r2SCAN run on LaMgCuP2 [P3m1] finished: refractive indices for light polarised (across c) = 3.457, refractive indices for light polarised (along c) = 3.493
PET-OMat-S (machine-learned potential) run on SrSc2TiO6 [P-3m1] finished: lowest optical phonon at the zone centre (negative if imaginary) = -208.4 cm⁻¹
r2SCAN+rVV10 run on C₁₂H₁₂N₂O₁₆Yb₂ [No. 2] finished: elastic constant (C11) = 57.7 GPa, elastic constant (C12) = 36.7 GPa, elastic constant (C13) = 37.7 GPa, elastic constant (C22) = 68.4 GPa, elastic constant (C23) = 35.7 GPa, elastic constant (C33) = 59.8 GPa
r2SCAN+rVV10 run on O₆Pd₂Sn [No. 12] finished: elastic constant (C46) = 46.8 GPa
PBEsol run on CsRbK2Pd2Te4 [C2] finished: hole mass (harmonic mean over directions) = 0.498 m_e
r2SCAN shifted to the HSE06 gap run on PrCo(CN)6 [P63/mmc] finished: refractive index at long wavelengths = 1.54, electronic permittivity = 2.38, refractive index at 589 nm = 1.56, birefringence at long wavelengths = 0.019, birefringence at 589 nm = 0.021, Abbe number = 37
r2SCAN run on karrooite (MgTi2O5) [Cmcm], (001) surface, ending in O over TiO and, on the other side, ending in MgO over O finished: mean surface energy = 1.05 J/m², empty surface states below conduction bottom = 0.23 eV, mean tensile surface stress averaged over directions = -0.2 N/m
r2SCAN run on BCaNi₃Pt [No. 191] finished: permittivity at 633 nm (ε1) = -3.1, permittivity at 633 nm (ε2) = 20
r2SCAN+rVV10 run on CuSb3 [R-3m] finished: bulk modulus = 76 GPa
r2SCAN+rVV10 run on F-43m AlP(110) on P63/mmc WSe2(0001) finished: work of separation = 0.241 J/m², shortest distance across = 3.43 Å, interface dipole = 0.0583 eV
vdW-DF run on IrRu₃Sc₆Tl₂ [No. 107] finished: density of states within about 0.4 eV of the Fermi level = 0.428 states/eV per atom
r2SCAN run on NbAs [P-6m2] finished: resistivity at 300 K (a) = 40 μΩ cm, resistivity at 300 K (c) = 15 μΩ cm; vs observed: NbAs (I41md): resistivity = 35 μΩ cm (single crystal, 300 K, electrical transport), resistivity = 281 μΩ cm (polycrystal, 300 K, four-probe)
r2SCAN+rVV10 run on Br₆CaCsIn [No. 149] finished: volume = 40 Å³/atom
r2SCAN run on Nb3VCr2Co2 [Fmm2] finished: density of states within about 0.4 eV of the Fermi level = 0.965 states/eV per atom
r2SCAN+rVV10 run on cubic ThO₂(111) grown on cubic Rb₂Te(111) finished: work of separation = 0.24 J/m², shortest distance across = 2.86 Å, interface dipole = 1.01 eV
r2SCAN with HSE06 band edges run on 2H-AlCuO₂ [No. 194], fluorine substitutional on oxygen, in the growth that favours it most finished: formation energy with Fermi level at valence band top (charge +1) = 0.63 eV, formation energy with Fermi level at valence band top (charge -1) = 6.70 eV
r2SCAN+rVV10 run on zinc-blende PoZn, neutral zinc self-interstitial, 32-atom cell finished: net spin moment of the cell = 0.000 μB, largest spin moment on one atom = 0.000 μB
r2SCAN+rVV10 run on bct In(101) grown on trigonal Ti₂O(0001), fit 4 finished: work of separation = 2.65 J/m², shortest distance across = 2.87 Å, contact potential = -0.712 eV
r2SCAN with HSE06 band edges run on Dy2O3 [Ia-3], Ca on Dy's site, site 8a at 0 0 0 (remark: further charges may be stable) finished: unpaired electrons outside 4f shells (charge 0) = 1, unpaired electrons outside 4f shells (charge -1) = 0.00
r2SCAN run on LaNiZnAl [R3m] finished: states at the Fermi level per eV per atom of its element (La 5d) = 1.28, states at the Fermi level per eV per atom of its element (La 4f) = 0.11, states at the Fermi level per eV per atom of its element (Ni 3d) = 0.57, states at the Fermi level per eV per atom of its element (Zn 3d) = 0.016, states at the Fermi level per eV per atom of its element (Al 3p) = 0.75
r2SCAN run on C₃Nb₂Ti [No. 12] finished: volume = 11 Å³/atom
HSE06 with spin–orbit coupling run on Zr2Ni2GaBi [I-42d] finished: undoped Seebeck coefficient (a, 300 K) = -512 μV/K, undoped Seebeck coefficient (a, 600 K) = -237 μV/K, undoped Seebeck coefficient (a, 900 K) = -181 μV/K, undoped Seebeck coefficient (c, 300 K) = -61 μV/K, undoped Seebeck coefficient (c, 600 K) = -165 μV/K, undoped Seebeck coefficient (c, 900 K) = -167 μV/K
r2SCAN+rVV10 run on O₈PdS₂ [No. 12] (remark: without LO-TO splitting) finished: top optical phonon = 1321 cm-1
r2SCAN run on HfZrZn2In [Amm2] finished: quadrupole coupling size (Zr) = 33.3 MHz, highest NQR line (Zr) = 9.72 MHz, field gradient Vzz (In) = 10.2 ×10²¹ V/m², field gradient's asymmetry (In) = 0.79, quadrupole coupling size (In) = 190 MHz, highest NQR line (In) = 29.9 MHz